Simulation summary

compound	space group	system	observed	method	atomic volume [Å^3/atom]
U3Fe2Si7	No. 65	-	volume = 16.44 Å³/atom (diffraction)	DFT-PBE	16.2
Li3FeF6	Fm-3m	-	-	r²SCAN+U	11.2
Li2PtIn	No. 216	-	-	DFT-r2SCAN	15.8
c-BAs	-	+1% biaxial strain in the (001) plane	unstrained BAs (F-43m): volume = 13.63 Å³/atom (diffraction)	DFT-PBEsol	13.9
AgNb3S6	No. 189	-	-	vdW-DF3-opt2	20.2
NaNbN2	No. 33	-	-	DFT-r2SCAN	15.5
TiWB2	No. 51	-	-	DFT-r2SCAN	10.3
HfSn2O6	No. 58	-	-	DFT-r2SCAN	12.3
LaPt2Si	No. 62	-	-	DFT-r2SCAN	19.2
Ca3Y5As4	No. 166	-	-	DFT-r2SCAN	31.1
Rb2PoBr6	No. 87	-	-	r²SCAN+rVV10	35.0
LuMnO3	Pnma	-	LuMnO3 (P63cm): volume = 11.98 Å³/atom (diffraction)	DFT-r2SCAN	10.9
InAl2PAs2	No. 119	-	-	PET-OMAD-S (machine-learned potential)	23.6
rock-salt ZrC	-	at 3 GPa	ZrC (Fm-3m) at ambient pressure: volume = 12.98 Å³/atom (298 K, diffraction)	DFT-PBEsol	12.6
CdAs2	I4122	at 1 GPa	-	PET-MAD-S 1.6 (machine-learned potential)	25.0
Cs4Na2Se3	No. 12	-	-	DFT-PBE	43.6
CaSe	No. 194	-	-	PET-MAD-S 1.6 (machine-learned potential)	32.0
WMoAgAl5	P4/mmm	-	-	DFT-PBEsol	15.2
Si6BiAs3	No. 164	-	-	r²SCAN+rVV10	23.4
Ba2AuO2I	R-3m	-	-	r²SCAN+rVV10	28.2
LiTaOF4	No. 1	-	-	DFT-r2SCAN	13.2
sphalerite-type CdTe	-	-	volume = 34.01 Å³/atom (diffraction)	DFT-PBE	36.3
ordered Mg0.5Zn0.5O	No. 187	-	-	DFT-PBEsol	11.2
Ca7Fe2O9	No. 8	-	-	r²SCAN+U	12.9